First-principles data

crystal  space group  system  observed  method  result
orthorhombic MnNi$_5$  Amm2  -  -  DFT (r2SCAN)  elastic constant (C11) 366 GPa; elastic constant (C12) 110 GPa; elastic constant (C13) 104 GPa; elastic constant (C22) 300 GPa; elastic constant (C23) 149 GPa; elastic constant (C33) 314 GPa
orthorhombic BaYCuTe$_3$  Cmcm  nitrogen replacing tellurium, on the 4c site with fractional coordinates (0, 0.93, 0.25)  -  r2SCAN+rVV10 with HSE06 band edges  transition level above valence band (0/-1) 0.02 eV; transition level below conduction band (0/-1) 1.14 eV
rhombohedral Ca$_3$MgHf$_3$ZrO$_{12}$  R3  -  -  DFT (r2SCAN)  strain at the best simple match to Ge(001) 3.7 %
Ni3Sn4  C2/m  -  formation enthalpy = -168 kJ/mol, or -0.249 eV per atom  optB88-vdW  formation energy -0.20 eV per atom